Experimentally, Cu2GeS3 (Cc) has a longitudinal speed of sound of 5.66 km/s (298 K, ultrasonic) and a Debye temperature of 254 K (300 K). We ran LAK on monoclinic copper germanium sulfide and found that its longitudinal velocity of sound is 5.42 km/s, its S-wave velocity VS is 2.99 km/s and its θD is 366 K.
In the lab, Bi2Cs (Fd-3m) shows a Debye temperature of 123 K (single crystal, calorimetric, low-temperature specific heat). When Laves phase Bi₂Cs is calculated with optB88-vdW, the longitudinal velocity of sound is 2.39 km/s, the S-wave velocity VS is 1.19 km/s and the θD is 117 K.